HSE predicts that monoclinic BaPt2SrZn3 [Cm] (remark: doubtful: it includes the strain energy of another functional's geometry) has a formation enthalpy of -0.6 eV per atom.

r²SCAN gives NiCuAl2 [P4/mmm] a formation enthalpy of -0.5 eV per atom.

r²SCAN predicts that monoclinic BiCa4Rh [C2/c] has a formation enthalpy of -0.6 eV per atom.

r2SCAN+rVV10+SOC predicts that tetragonal Ag3Hf [P4/nmm] (remark: doubtful: it includes the strain energy of another functional's geometry) has a formation enthalpy of 0.0 eV per atom.

r2SCAN+rVV10 gives trigonal Al5Ir4K3Mg3O24 [P312] a formation enthalpy of -2.0 eV per atom.

r²SCAN gives a random solid solution of IrxPd1−xGe (x = 0.5) [Pnma] a formation enthalpy of -0.4 eV per atom.

r²SCAN gives CaSiAs2 [I-42d] a formation enthalpy of -0.7 eV per atom.

AM05 gives Mg4IrCu [I422] a formation enthalpy of -0.2 eV per atom.

r2SCAN+U predicts that tetragonal CuOTl [I4/m] has a formation enthalpy of -0.6 eV per atom.

MACE-MPA-0 (machine-learned potential) predicts that orthorhombic Bi3O4S4Sb [Amm2] has a formation enthalpy of -0.9 eV per atom.

RPA@r2SCAN predicts that CdI2-type Te2Ti has a formation enthalpy of -0.8 eV per atom. In the lab, it shows a formation enthalpy of -50.9 kcal/mol.

r²SCAN gives orthorhombic Nd3O7Sb [Cmcm] a formation enthalpy of -3.1 eV per atom.

rVV10 gives 2H-MoTe2 [P63/mmc] a formation enthalpy of -0.2 eV per atom. Experiment gives MoTe2 (P21/m) a formation enthalpy of -84 kJ/mol (powder, 298.15 K, quoted from O'Hare and Hope).

r2SCAN+U gives LaCuFeO4(O2) [P1] a formation enthalpy of -1.6 eV per atom.

r2SCAN+rVV10 predicts that C5H11Cl3GaN [P-1] has a formation enthalpy of -0.5 eV per atom.

optB88-vdW predicts that monoclinic B3KO9Zn4 [P2/c] has a formation enthalpy of -2.1 eV per atom.

r²SCAN predicts that rhombohedral F3LiNi [R-3c] has a formation enthalpy of -2.6 eV per atom.

r2SCAN+rVV10 predicts that monoclinic NiSe6SnY2 [C2/m] has a formation enthalpy of -1.2 eV per atom.

revTPSS gives cubic AgAuMgY [F-43m] a formation enthalpy of -0.5 eV per atom.

r2SCAN+rVV10 gives Rb2CuAuI6 [C2/m] a formation enthalpy of -0.8 eV per atom.

vdW-DF-C09 predicts that rhombohedral Cd2S5Se2Zn5 [R3m] (remark: doubtful: it includes the strain energy of another functional's geometry) has a formation enthalpy of -0.8 eV per atom.

HSE predicts that Al2Te3 [P31] has a formation enthalpy of -0.6 eV per atom. In the lab, Al2Te3 (phase not stated) shows a formation enthalpy of -0.676 eV/atom (298 K, combustion microbomb calorimetry).

LDA gives WPt6Ti5 [Cmmm] (remark: doubtful: it includes the strain energy of another functional's geometry) a formation enthalpy of -0.8 eV per atom.

r²SCAN predicts that monoclinic Lu6N2O3 [C2/m] has a formation enthalpy of -2.4 eV per atom.

r2SCAN+rVV10 gives monoclinic Ba2Br6Cu [P21/c] a formation enthalpy of -1.8 eV per atom.

LDA gives Li3AgLu4Se8 [P-3m1] (remark: doubtful: it includes the strain energy of another functional's geometry) a formation enthalpy of -1.5 eV per atom.

LAK gives monoclinic GeSi5Ta2W [C2] (remark: doubtful: it includes the strain energy of another functional's geometry) a formation enthalpy of -0.2 eV per atom.

r2SCAN+rVV10 gives C8H13Cl2N5O4Zn [P-1] a formation enthalpy of -0.5 eV per atom.

r2SCAN+rVV10 predicts that monoclinic Be2Cs2PbSe4 [C2/m] has a formation enthalpy of -1.0 eV per atom.

LDA predicts that stannite Cu2GeS4Zn [I-42m] has a formation enthalpy of -0.6 eV per atom.

GGA-PBEsol gives orthorhombic Ba2S4SrZn [Cmmm] a formation enthalpy of -1.6 eV per atom.

r²SCAN gives rhombohedral Ag6Ga8Zn [R-3] a formation enthalpy of 0.1 eV per atom.